Measurements on CdI2 (P-3m1, Z = 1) yield a unit cell volume of 106 Å³. Measurements on C10H6Cl3NO2S (P-1, 46 atoms per cell, 299 K, diffraction) yield a unit cell volume of 603 Å³. By experiment, one obtains for NiO (Fm-3m, Z = 4, undoped) a unit cell volume of 73 Å³. By experiment, one obtains for Nb5Si3 (Mn5Si3 type, P63/mcm, 16 atoms per cell, Nowotny phase) a unit cell volume of 255 Å³. By experiment, one obtains for V2Te2O9 (P21/c, Z = 4, diffraction) a unit cell volume of 691 Å³. Measurements on K2Na3P3O10 (C2/c, 72 atoms per cell, 296 K, diffraction) yield a unit cell volume of 1030 Å³. By experiment, one obtains for Fe2VGa (Fm-3m, Z = 4) a unit cell volume of 192 Å³. Measurements on C5H8NO (P-1, 30 atoms per cell, 150 K, diffraction) yield a unit cell volume of 248 Å³. By experiment, one obtains for InP (zincblende, F-43m, Z = 4, 156 K) a unit cell volume of 202 Å³. Measurements on LaCo5 (CaCu5 type, P6/mmm, 6 atoms per cell) yield a unit cell volume of 89 Å³. By experiment, one obtains for Zr5Sn3 (hexagonal Mn5Si3-type, P63/mcm, Z = 2, powder XRD Rietveld refinement) a unit cell volume of 358 Å³. By experiment, one obtains for Ba (bcc, Im-3m, 2 atoms per cell, 298 K) a unit cell volume of 126 Å³.